First-principles data

Ag2HgSnTeSe3 (Cm) | r2SCAN+rVV10 | formation energy: -0.2 eV/atom
cesium tetrabromothallate(III) (P212121) | r2SCAN+rVV10 | rms displacement along one axis at 0 K (Cs): 0.056 Å | rms displacement along one axis at 0 K (Tl): 0.045 Å | rms displacement along one axis at 0 K (Br): 0.059 Å
CaBi2TaO8 (calcium bismuth tantalum oxide) (Cmmm) | DFT (r2SCAN) | states at Fermi level with spin-orbit coupling: 0.15 per eV per atom
InPa2Se6 (indium protactinium selenide) (C2/m) | hybrid DFT (HSE06) | sizes of the largest moments within atomic spheres (Pa): 0.50 μB
O3-NaTiO2 | DFT (r2SCAN) | width of the clear window above the lowest plasmon: 3.05 eV | chroma C*: 36 | lightness L*: 32 | redness a*: 36 | yellowness b*: -3 | least plasma energy over polarisations: 0.03 eV
Cs4Au6S5 (P31m) | r2SCAN+rVV10 | rms displacement along one axis at 0 K (Cs): 0.052 Å | rms displacement along one axis at 0 K (Au): 0.043 Å | rms displacement along one axis at 0 K (S): 0.060 Å
NaInSi2O6 (C2/c) | DFT (r2SCAN) | volume: 12 Å³/atom [observed: volume = 11.59 Å³/atom (diffraction)]
SrBi2O6 (strontium bismuth oxide) (P63/mcm), p-type carriers | r2SCAN with spin–orbit coupling | Seebeck coefficient at 300 K (doping 1e+18 per cm³): 656 μV/K | Seebeck coefficient at 300 K (doping 1e+19 per cm³): 458 μV/K | Seebeck coefficient at 300 K (doping 1e+20 per cm³): 265 μV/K | Seebeck coefficient at 300 K (doping 1e+21 per cm³): 108 μV/K
CrGa4Ge (chromium gallium germanide) (C2/m) | DFT (r2SCAN) | formation energy: 0.0 eV/atom
BiI3 (P-31m), I vacancy | DD-RSH-CAM | transition level above valence band (+1/-1): 1.95 eV | transition level below conduction band (+1/-1): 1.33 eV
amorphous 74Ta2O5·26Al2O3 | r2SCAN with HSE06's shift (remark: a learned potential made the glass) | theoretical Tauc gap: 4.704 eV | refractive index at 633 nm: 1.986
ZnFeIrO6 (P-31c) | r2SCAN+U | largest spin moment within a sphere: 3.49 μB
α-magnesium bismuthide, Mg 2p core electrons, reference: magnesium, in space group 194 | DFT (r2SCAN) | binding energy from the valence band top: 50.57 eV | binding energy shift: 1.07 eV | initial state part of the shift: 0.76 eV | screening part of the shift: 0.30 eV
Li3AlGa2O6 (Cm), neutral O vacancy (site 3 of 4), 36-atom cell, from the pure elements | hybrid DFT (HSE06) | formation energy: 5.3 eV
TiBr2, V substituting for Ti in a sheet, 25% V | DFT (PBEsol) (remark: doubtful: the cell's symmetry or starting geometry may have kept it from a lower structure) | height between the outermost atoms: 3.680 Å | mean distance from the doped site to its 8 nearest neighbours: 2.759 Å | change in area per atom: 3.882 %
HgZnS2 (mercury zinc sulfide) (P-4m2) | HSE06 with spin–orbit coupling | undoped conductivity over relaxation time (a, 900 K): 0.00043 ×10¹⁸ per Ω m s | undoped conductivity over relaxation time (c, 900 K): 0.00039 ×10¹⁸ per Ω m s
intermetallic CaPt2Ga2 (I4/mmm) | optB88-vdW (remark: doubtful: it includes the strain energy of another functional's geometry) | formation energy: -0.8 eV/atom
In2AlGaSe4 (indium aluminum gallium selenide) (P1) | PET-OMat-S (machine-learned potential) | formation energy: -0.6 eV/atom
TlSn2VBr8 (thallium tin vanadium bromide) (P-1) | r2SCAN+U+rVV10 | volume: 31 Å³/atom
As2Se3 (R-3m) | r2SCAN+rVV10 and r2SCAN | strongest infrared line: 22 cm-1 | strongest infrared line's intensity: 6125 km/mol | total infrared intensity: 6374 km/mol | highest polar longitudinal frequency: 237 cm-1
3C-silicon carbide | DFT (r2SCAN) | Frohlich coupling (hole): 0.52 | Frohlich coupling (electron): 0.30
Li2La2Ti3O10 (lithium lanthanum titanium oxide) (I4/mmm) | hybrid DFT (HSE06) | theoretical least direct gap: 3.79 eV | theoretical band gap with spin-orbit coupling: 3.64 eV [observed: band gap = 3.64 eV (powder)]
Y6CuTe2 (yttrium copper telluride) (P-62m) | r2SCAN+rVV10 | field gradient Vzz (Cu): 5.18 ×10²¹ V/m² | field gradient's asymmetry (Cu): 0.03 | quadrupole coupling size (Cu): 27.6 MHz | highest NQR line (Cu): 13.8 MHz | field gradient Vzz (Te): -9.59 ×10²¹ V/m² | field gradient's asymmetry (Te): 0.09
Ni2Se (nickel selenide) (Cmcm) | DFT (r2SCAN) | density: 6.78 g/cm³ | energy above competing phases: 50 meV/atom | cohesive energy: 4.12 eV/atom | states at Fermi level: 0.68 per eV per atom
Ag5ZnF8 (I-4) | DFT (r2SCAN) | electron density of states mass: 7.8 m_e | effective density of conduction states at 300 K: 5.5e+20 per cm³ | distance to the next conduction band of its spin: 1.37 eV | distance to the conduction bottom of the other spin: 0.71 eV | hole mass: 3.8 m_e | hole density of states mass: 2.7 m_e
intermetallic MgIr8Al7 (R-3m) | DFT (r2SCAN) | bulk modulus: 240 GPa
RhSnSbO6 (P42nm) | DFT (r2SCAN) | rms displacement along one axis at 0 K (Rh): 0.028 Å | rms displacement along one axis at 0 K (Sn): 0.029 Å | rms displacement along one axis at 0 K (Sb): 0.027 Å | rms displacement along one axis at 0 K (O): 0.053 Å
Zn5SeS4 (I-4m2), antisite S on the Zn sublattice, site 4e at 0 0 0.2 | hybrid DFT (HSE06) | transition level above valence band (-1/-2): 2.01 eV | transition level below conduction band (-1/-2): 1.04 eV
half-Heusler HfPdSn (F-43m), holes | HSE06 with spin–orbit coupling | Seebeck coefficient at 300 K (doping 1e+18 per cm³): 567 μV/K | Seebeck coefficient at 300 K (doping 1e+19 per cm³): 369 μV/K | Seebeck coefficient at 300 K (doping 1e+20 per cm³): 180 μV/K | Seebeck coefficient at 300 K (doping 1e+21 per cm³): 46 μV/K
Ba4TeSeH4 (Cmmm) | hybrid DFT (HSE06) | mean distance from Se to its 20 nearest neighbours: 3.929 Å
C10H8N2O2 (Pc) | r2SCAN+rVV10 | electron mass (at 6° from c): 4.0 m_e | electron mass (along b): 7.4 m_e | electron mass (at 6° from the normal to the bc plane): 33 m_e
LiBa2B5O10 (P21/m), at 600 K | DFT (r2SCAN) | median speed (heat carriers along the worst direction): 1.6 km/s | median lifetime (heat carriers along the worst direction): 3.4 ps